N2H14ZnC4O6Cl2 (C2/c, 116 atoms per cell, 293 K, diffraction) by measurement -> volume of the unit cell 1139 Å³, or 9.82 Å³ per atom
Y (α-Y, Mg type, P63/mmc, 2 atoms per cell) by measurement -> volume of the unit cell 66.07 Å³, or 33.03 Å³ per atom
Na2Te2As (P212121, Z = 8, diffraction) by measurement -> volume of the unit cell 1197 Å³, or 29.92 Å³ per atom
Mg (P63/mmc, 2 atoms per cell, 298 K) by measurement -> volume of the unit cell 46.45 Å³, or 23.23 Å³ per atom
C6H4O (P21/c, 44 atoms per cell, 100 K, diffraction) by measurement -> volume of the unit cell 426.4 Å³, or 9.69 Å³ per atom
Sr2SnSe3F2 (Pnma, Z = 4, diffraction) by measurement -> volume of the unit cell 725.4 Å³, or 22.67 Å³ per atom
V2Zn2H8C2N2O7 (P21, Z = 2, 296 K, diffraction) by measurement -> volume of the unit cell 463.6 Å³, or 10.08 Å³ per atom
ReB2 (hexagonal, P63/mmc, Z = 2, powder) by measurement -> volume of the unit cell 54.46 Å³, or 9.08 Å³ per atom